First-principles data

Q: What does r2SCAN+U+rVV10 give for Cu2AgBr6 (space group #15)?
A: The volume per atom is 26.3 Å³ per atom.

Task: estimate the HSE06 result for Sr2GeO4 (space group Fd-3m).
Answer: volume per atom 14.9 Å³ per atom

Q: What does HSE06 give for Li3NbO4 (space group I4/mmm) (-1.5% biaxial strain in the (110) plane)?
A: The volume per atom is 8.7 Å³ per atom.
As measured, unstrained Li3NbO4 (C2/m) has a volume of 9.39 Å³/atom (20 K, diffraction).

Q: What does r2SCAN+rVV10 give for ordered Ba0.5Sr0.5AuBi (space group #164)?
A: The volume per atom is 30.6 Å³ per atom.